UCoGe (Pnma): theory against experiment

Band gap: calculated: r2SCAN 0.00 eV; PBEsol+SOC 0.00 eV; PBEsol 0.00 eV; rVV10 0.00 eV; BEEF-vdW 0.00 eV | experiment: 0 eV (a metal, no gap)
Net moment: calculated: rVV10 0.412 μB/atom; PBEsol 0.385 μB/atom; BEEF-vdW 0.48 μB/atom; PBEsol+SOC 0.308 μB/atom; r2SCAN 0.38 μB/atom | experiment: 0.01667 μB (saturation moment per atom, orthorhombic TiNiSi-type, single crystal); 0.01 μB (saturation moment per atom, orthorhombic TiNiSi-type)